* Ba₈Zr₇TiO₂₄ in Pm-3m, (100)-oriented surface: r²SCAN surface formation energy 1.14 J/m^2
* NiAs-type PtSn: PBEsol formation energy per atom -0.59 eV per atom [measured: formation enthalpy -117.2 kJ/mol (298 K, direct calorimetry)]
* CoIrCuSi in F-43m: r²SCAN average net Bader charge per Co atom 0.18 e, average net Bader charge per Ir atom -1.34 e, average net Bader charge per Cu atom 0.24 e, average net Bader charge per Si atom 0.92 e
* TiTa₂W₅ in I4/mmm, neutral W antisite on the Ti site, 32-site supercell, all Δμ = 0 relative to the elemental phases: PET-OMAD-S (machine-learned potential) formation energy E_f -0.25 eV